compound; space group; system; functional; remark; result; lab value
GaInTi5C3; R3m; spin-orbit: if heavy; r2SCAN; -; resistivity at 300 K of a square wire 8 nm wide in r2SCAN, with any correction for spin-orbit coupling 20.5 μΩ cm; -
Sn2InSbSe5; Cmc2_1; -; r2SCAN+rVV10; -; "hole mass (along a) 0.61 m_e; hole mass (along b) 0.86 m_e; hole mass (along c) 0.89 m_e"; -
TaVSn2; I4mm; -; vdW-DF3-opt1; -; volume 20 Å³/atom; -
Cu5Mg; C2/m; -; r2SCAN; -; "unscreened plasma energy of free electrons 8.12 eV; least unscreened plasma energy over polarisations 7.72 eV; lowest plasmon 10.43 eV; plasmonic quality −ε1/ε2 at 633 nm 2.9; sunlight absorbed by an opaque piece 19 %; daylight through a 10 nm film 48 %"; -
MnCa5O6; C2/m; temperature: 300; Boltzmann equation in r2SCAN; -; mean width of the phonons, as a share of their frequency, at 300 K by the Boltzmann equation in r2SCAN 5.77 %; -
AlScLa2S6; P2_1/c; -; HSE06; -; calculated band gap 2.8 eV; -
Ru3Pt5; P4/mmm; -; r2SCAN; -; "interband ε2 (3 eV) 16; interband ε2 (5 eV) 5.3"; -
Zn2ZrAl; P4/mmm; -; PBEsol; -; "density of states within about 0.2 eV of the Fermi level 0.470 states/eV per atom; mean Fermi velocity 5.806 10⁵ m/s; shear modulus (Hill average) 40.34 GPa; Young's modulus (Hill average) 106.9 GPa; elastic constant C11 127.9 GPa; elastic constant C12 86.88 GPa"; -
RbSbTeSe; P1; -; at 0 K, r2SCAN+rVV10; -; "largest clamped Pockels coefficient r 29.41 pm/V; largest clamped n³r 824.0 pm/V; clamped n³r over the permittivity along the field in the best direction 62.29 pm/V"; -
monoclinic ZnSiO3 (100) with a tetragonal MgF2 (101) overlayer; -; -; r2SCAN+rVV10; -; shortest distance across 1.95 Å; -
rock-salt BaO; Fm-3m; -; HSE06; -; calculated band gap 3.3 eV; band gap 4.2 eV (single crystal)
SrC8; P6/mmm; -; r2SCAN; metallic, and in good metals electrons carry most of the heat; "bulk over shear modulus 1.56; longitudinal sound speed 9.65 km/s; transverse sound speed 5.67 km/s; mean sound speed 6.28 km/s; Debye temperature 827 K; minimum lattice thermal conductivity 2.3 W/(m K)"; -
AuPtCa2N; P4/mmm; in the unit cell of Ca2NiAuN; HSE06; -; calculated band gap 0.0 eV; -
Al4Pd5Hf; P4/mmm; -; r2SCAN; -; sizes of spin moments (with spin-orbit coupling, Hf) 0.23 μB; -
Ag2Te (silver telluride); P6_3/mmc; -; PET-OMAD-S (machine-learned potential); -; lowest optical phonon at the zone centre (negative if imaginary) 22.00 cm⁻¹; -
In2Te2Se; Cc; -; r2SCAN+SOC; -; "valence spin splitting 0.00 meV; valence spin splitting coefficient α 0.27 eV Å; conduction spin splitting 8 meV; conduction spin splitting coefficient α 0.46 eV Å"; -
Hg3Nb2SO4F10; Fdd2; -; r2SCAN+rVV10; -; "field gradient Vzz (Nb) 8.25 ×10²¹ V/m²; field gradient's asymmetry (Nb) 0.17; quadrupole coupling size (Nb) 63.8 MHz; highest NQR line (Nb) 10.6 MHz; field gradient Vzz (S) -2.48 ×10²¹ V/m²"; -
TaNbGaB; P-3m1; -; r2SCAN; -; "states at the Fermi level per eV per atom of its element (Ta 5d) 0.36; states at the Fermi level per eV per atom of its element (Nb 4d) 0.38; states at the Fermi level per eV per atom of its element (Ga 4s) 0.006; states at the Fermi level per eV per atom of its element (Ga 4p) 0.11; states at the Fermi level per eV per atom of its element (B 2p) 0.022"; -
Ni3P (trinickel phosphide); Pnma; -; r2SCAN; -; "elastic constant (C44) 76.8 GPa; elastic constant (C55) 69.7 GPa; elastic constant (C66) 87.7 GPa"; -
Ag3GeF8; C222; -; r2SCAN; -; net moment 0.1 μB/atom; -
Ag2CdC2O6; R-3; -; r2SCAN; -; energy of formation -1.1 eV/atom; -
T′-phase lanthanum cuprate; -; +3% (110) biaxial strain; PET-MAD-S 1.6 (machine-learned potential); -; lowest optical phonon at the zone centre (negative if imaginary) 99.35 cm⁻¹; -
In3Ag12Mg; P4/mmm; -; r2SCAN; -; "interband ε2 (0.5 eV) 86; interband ε2 (0.75 eV) 31; interband ε2 (1 eV) 14; interband ε2 (1.25 eV) 11; interband ε2 (1.5 eV) 11; interband ε2 (2 eV) 5.2"; -
BaNb2O6 (barium metaniobate); Pmma; +2.4% (001) biaxial strain; HSE06; -; calculated smallest direct gap 3.688 eV; unstrained BaNb2O6 (C2221): band gap 3.84 eV (powder, diffuse reflectance)